Computed values

Ti₂TaZnC in P4/mmm, #123 by DFT (r2SCAN) => elastic constant (C11) 344 GPa, elastic constant (C12) 72.0 GPa, elastic constant (C13) 95.6 GPa, elastic constant (C33) 413 GPa, elastic constant (C44) 70.7 GPa, elastic constant (C66) 93.7 GPa
HT-TiPtGe by DFT (r2SCAN) => states at the Fermi level 0.12 per eV per atom
(010)-oriented BiZrO₄ surface in P-1, #2, top layer 2 O, then Bi, from the bulk band edges by hybrid DFT (HSE06) => surface ionization energy 6.28 eV
Li₂C₂O₂N₈·4H₂O in P-1, #2 by r²SCAN+rVV10 => electron mass (at 3° from a) 2.4 m_e, electron mass (at 25° from [110]) 8.2 m_e, electron mass (at 9° from the normal to the ab plane) 30 m_e
(010)-oriented Zn₃V₂O₈ surface in Cmce, #64 by r²SCAN+rVV10 => surface energy 0.98 J/m²
NiMnTe₃ in R-3, #148 by DFT (r2SCAN) => net magnetic moment 0.00 μB per atom
calcium ferrite-type MgAl2O4 in Pnma, O vacancy, site 4c at 0.09 0.25 0.57, in the growth that favours it most by r²SCAN with HSE06 band edges (remark: further charges may be stable) => formation energy with Fermi level at valence band top (charge +2) -6.92 eV, formation energy with Fermi level at valence band top (charge +1) -2.68 eV, formation energy with Fermi level at valence band top (charge 0) 1.79 eV
PbAl(OH)₂F₃ in P-1, #2 by r²SCAN+rVV10 => isochoric specific heat at 298 K 0.456 J/(g K)
LuCr₄Am₃O₁₂ in Pm, #6 by r²SCAN+U => largest spin moment within a sphere 5.39 μB
Zr₂CSb in P6₃/mmc, #194 by DFT (r2SCAN) => resistivity at 300 K 27.0 μΩ cm
SnS₂(0001)/YCuO₂(11-20) interface by r²SCAN+rVV10 => work of separation 0.560 J/m², shortest distance across 2.83 Å, interface dipole 1.45 eV
Ca₂SiO₄ in I4/mmm, #139, at a pressure of 16 GPa by DFT (r2SCAN) => volume 9.8 Å³ per atom [lab value: Ca2SiO4 (P21/c) at ambient pressure: volume 12.32 Å³/atom (diffraction)]